Simulation summary

BaFePtO6 in P-31c, on the lattice of BaRuPtO6
functional: r²SCAN
mean distance to the nearest neighbour: 1.983 Å
mean distance from the Fe site to its 6 nearest neighbours: 1.877 Å

NiCo2F6 in P42/mnm
functional: r²SCAN+U and HSE06
highest polar longitudinal frequency: 540 cm-1

ordered Cd₀.₅Zn₀.₅Te in I-42d, No. 122
functional: HSE06+SOC
undoped Seebeck coefficient with scattering by density of states (900 K): -894 μV/K

ZrTi₂AuN in P4/mmm, No. 123
functional: r²SCAN
mean field temperature: 185 K
magnon bandwidth: 243 meV

SrRh6Sn3Sb in P-6m2
functional: r²SCAN
colour CIELAB (L*): 77
colour CIELAB (a*): 2
colour CIELAB (b*): 4
colour CIELAB (C*): 5

cesium lead fluorocarbonate (CsPb(CO₃)F) in P-6m2, No. 187
functional: r²SCAN
percent change of axes for 1 percent of volume (a): 0.33
percent change of axes for 1 percent of volume (c): 0.34

Be₃Mn₄Si₃O₁₂Se in P-43n, No. 218, temp. 600 K
functional: r²SCAN+U
cubic forces at classical thermal displacements percent of harmonic: 21
four phonon percent of heat carrying phonons scattering: 10
tunnelling percent of conductivity: 15

MgAg₉Al₂ in P4/mmm, No. 123
functional: r²SCAN
absorption of a small sphere in water (400 to 700 nm): 27 μm²/μm³
absorption of a small sphere in water (700 to 1350 nm): 1.2 μm²/μm³

Hf2GeN4 in P-3m1
functional: r²SCAN
volume: 13.7 Å³ per atom

Sr3Lu4O9 in R3, neutral Lu vacancy (site 4 of 4), 32-atom cell, from the pure elements
functional: PBEsol+D3(BJ)
remark: doubtful: it includes the strain energy of another functional's geometry
defect formation energy: 12.39 eV

C₁₂H₂₈Br₁₂Cu₆N₄Pb in R-3, No. 148
functional: r²SCAN+rVV10 shifted to the HSE06 gap
onset of direct absorption at 1 per μm: 3.96 eV
calculated onset above band gap: 0.23 eV
onset of direct absorption at 10 per μm: 4.10 eV
direct absorption at 589 nm: 0.00 per μm
efficiency of an ideal solar cell 0.5 μm thick by direct absorption: 0.0 %

silver tetrachloroaurate (AgAuCl₄) in C2/c, No. 15
functional: r²SCAN+D3(BJ)
volume: 24.3 Å³ per atom
experiment: volume = 24.88 Å³/atom (diffraction)

La₆GeAs₃P₂ in C2/m, No. 12
functional: r²SCAN+rVV10
interband ε2 (3 eV): 7.3
interband ε2 (5 eV): 7.2

Mg₆SiO₈ in Fm-3m, No. 225
functional: r²SCAN
density: 3.50 g/cm³
energy above competing phases: 45 meV/atom
cohesive energy: 5.49 eV/atom

CsScSnBr₆ in P312, No. 149
functional: r²SCAN+rVV10
nearest neighbours (Sc–Br): 2.66 Å
nearest neighbours (Sn–Br): 2.95 Å
nearest neighbours (Cs–Br): 3.56 Å

Na₃Zn₂P₃ in Imma, No. 74, spin polarization neglected
functional: r²SCAN
density: 3.08 g/cm³
cohesive energy: 2.50 eV/atom

Li₆NBr₃ in Ibca, No. 73, sulfur on the nitrogen site (S(N)), 8a (0, 0, 0)
functional: HSE06
transition level above valence band (+1/0): 3.40 eV
transition level below conduction band (+1/0): 0.08 eV

HfZrFeSi2 in C2/m
functional: r²SCAN
field gradient Vzz (Hf): 6.73 ×10²¹ V/m²
field gradient's asymmetry (Hf): 0.93
quadrupole coupling size (Hf): 548 MHz
highest NQR line (Hf): 107 MHz
field gradient Vzz (Zr): 4.11 ×10²¹ V/m²
field gradient's asymmetry (Zr): 0.57

Tl2SeO4 in Pnma
functional: r²SCAN
static permittivity: 21.5

YGeTe₄ in Cmc2₁, No. 36
functional: r²SCAN+rVV10
electrons per atom (filled shells, Te 5p): 4.2
band centre from the Fermi level (filled shells, Te 5p): -2.23 eV

Ba₃MgPtO₆ in R-3c, No. 167
functional: r²SCAN shifted to the HSE06 gap
refractive index at 589 nm (across c): 2.11
refractive index at 589 nm (along c): 2.17

MgPtCuPb in F-43m, No. 216
functional: optPBE-vdW
lowest optical phonon at the zone centre (negative if imaginary): 63.65 cm⁻¹

ordered Ga₀.₇₅Al₀.₂₅Sb in P-43m, No. 215, p-type conduction
functional: r²SCAN+SOC
remark: The undoped crystal's own electrons and holes change the coefficient by 10 μV/K or more up to 10¹⁸ per cm³ at 600 K and up to 10¹⁹ at 900 K, and the second set's often at heavier doping and lower temperature too. Those values, of which some even have their sign reversed, hang on the gap, and on giving electrons and holes the same relaxation time. r2SCAN usually makes a gap too narrow. HSE06 gives these bands a gap of 0.83 eV
highest power factor over relaxation time (300 K): 4.4 ×10¹⁰ W/(m K² s)
highest power factor over relaxation time (600 K): 15 ×10¹⁰ W/(m K² s)
highest power factor over relaxation time (900 K): 33 ×10¹⁰ W/(m K² s)

YbCuBi in P63mc
functional: r²SCAN
plasma frequency: 1.77 eV
rms Fermi velocity: 4.03 ×10⁵ m/s
resistivity times mean free path: 66.5 ×10⁻¹⁶ Ω m²
lowest plasma frequency: 1.25 eV
highest plasma frequency: 1.98 eV
resistivity times mean free path along best axis: 55.8 ×10⁻¹⁶ Ω m²

BaWC2 in P4/nmm
functional: r²SCAN+rVV10
energy of formation: 0.06 eV per atom

Sc₂CoAl₈ in P4/mmm, No. 123
functional: r²SCAN
absorption of a small sphere in water (400 to 700 nm): 12 μm²/μm³
absorption of a small sphere in water (700 to 1350 nm): 4.9 μm²/μm³

Li3Mn5Te8 in P-4m2
functional: r²SCAN
volume: 30.7 Å³ per atom

CsVIO₆ in P312, No. 149
functional: r²SCAN
volume: 17.2 Å³ per atom

Al₂WO₆ in Pnma, No. 62
functional: r²SCAN
volume: 9.9 Å³ per atom

WAl in P4/nmm, No. 129
functional: r²SCAN
shear modulus: 124 GPa
Young's modulus: 309 GPa

Na₂LiBiBr₆ in R3, No. 146
functional: r²SCAN+rVV10
mean Bader charge (Na): 0.87 e
mean Bader charge (Li): 0.91 e
mean Bader charge (Bi): 1.51 e
mean Bader charge (Br): -0.70 e

ScZr₆Rh₂ in C2/m, No. 12
functional: r²SCAN
unscreened plasma energy of free electrons: 3.25 eV
least unscreened plasma energy over polarisations: 2.54 eV
lowest plasmon: 16.28 eV
plasmonic quality −ε1/ε2 at 633 nm: 0.15
sunlight absorbed by an opaque piece: 38 %
daylight through a 10 nm film: 21 %